Formula & Symmetry & Theory & Volume [Å³ per atom] & lab value \\
\hline
C16H24Cl2N2O4 & P-1 & r²SCAN+rVV10 & 8.4 & volume 8.71 Å³/atom (100 K, diffraction) \\
Y$_{3}$Mg$_{3}$Ir$_{2}$Ag & P$\bar{6}$2m & r²SCAN & 21.3 & - \\
Sc$_{6}$AsP$_{2}$Se$_{3}$ & C2/m & r²SCAN & 19.8 & - \\
Sc$_{2}$S$_{2}$ICl & Pmm2 & r²SCAN+rVV10 & 26.1 & - \\
MnAlSi$_{2}$ & Pmma & r²SCAN & 14.2 & - \\
InS & Pnnm & GGA-PBEsol & 23.1 & volume 23.29 Å³/atom (diffraction) \\
CaNiSi$_{2}$ & P6$_{3}$/mmc & HISS & 17.2 & - \\
Cs4Cu2PSb & Amm2 & HSE & 36.1 & - \\